{"formula": "rock-salt sodium iodide", "xc": "PBEsol", "bulk modulus [GPa]": 17, "experiment": "bulk modulus 15.1 GPa (NaCl structure, 298 K, adiabatic)"}
{"formula": "LiScPtSn", "sg": "F-43m", "xc": "r2SCAN", "net magnetic moment [μB/atom]": 0.00}
{"formula": "rock-salt sodium fluoride", "case": "uniaxial strain ∥ [110]: -3%, transverse dimensions constant", "xc": "PET-OMat-S+D3(BJ) (machine-learned potential)", "energy relative to the unstrained cell [meV/atom]": 3.485, "uniaxial stress, positive in tension [GPa]": -3.138}
{"formula": "NaP3", "sg": "R-3m", "xc": "WC", "formation energy [eV/atom]": 0.30}
{"formula": "PbAuAc", "sg": "P63mc, no. 186", "xc": "r2SCAN", "net magnetic moment [μB/atom]": 0.00}
{"formula": "GaInBN3", "sg": "Imm2, no. 44", "xc": "PBEsol", "hole mass (harmonic mean over directions) [m_e]": 0.352, "shear modulus (Hill average) [GPa]": 101.1, "Young's modulus (Hill average) [GPa]": 260.6, "Poisson's ratio (Hill average)": 0.289, "Vickers hardness (empirical estimate) [GPa]": 15.26}
{"formula": "gallium(III) arsenide", "xc": "PBEsol", "volume [Å³/atom]": 23.0, "experiment": "volume 22.59 Å³/atom (diffraction)"}
{"formula": "iron(III) antimonate", "sg": "Cmmm, no. 65", "xc": "rSCAN", "largest spin moment on one atom [μB]": 4.136}
{"formula": "MgSiF6", "sg": "R-3", "xc": "r2SCAN", "density [g/cm³]": 3.08, "energy above competing phases [meV/atom]": -60, "cohesive energy [eV/atom]": 5.07}
{"formula": "GaCuGe2P4", "sg": "P-42m, no. 111", "xc": "r2SCAN", "net magnetic moment [μB/atom]": 0.00}
{"formula": "ordered Hg0.75Zn0.25Te", "sg": "I-42m, no. 121", "xc": "r2SCAN+rVV10", "net magnetic moment [μB/atom]": 0.00}
{"formula": "CaNiSi2O6", "sg": "C2/c", "xc": "PBE", "largest spin moment on one atom [μB]": 1.622}
{"formula": "NaTiON", "sg": "Pmmn", "xc": "r2SCAN", "electrons' least distance to the next band, among the states near their edge [eV]": 1.92, "holes' least distance to the next band, among the states near their edge [eV]": 1.09, "mean mass of the heavier carrier [mₑ]": 0.33}
{"formula": "L10 TiGa", "sg": "P4/mmm", "case": "on the lattice of TiAl", "xc": "LDA", "net magnetic moment [μB/atom]": 0.00}
{"formula": "NiIr3", "sg": "P-6m2, no. 187", "xc": "PBEsol", "density [g/cm³]": 19.76, "mean distance to the nearest neighbour [Å]": 2.596, "lattice constant a [Å]": 2.696, "lattice constant c [Å]": 8.479, "mean distance from the Ir site to its 12 nearest neighbours [Å]": 2.675}
{"formula": "SnO (dopant: Tl, doping density: 10^17.5/cm³, growth: 400 °C at anion share 1)", "xc": "VASP (PBEsol with hybrid band edges)", "log10 of the holes per cm³": 17.48, "acceptor level [eV]": 0.0606, "supersaturation [eV]": -0.230}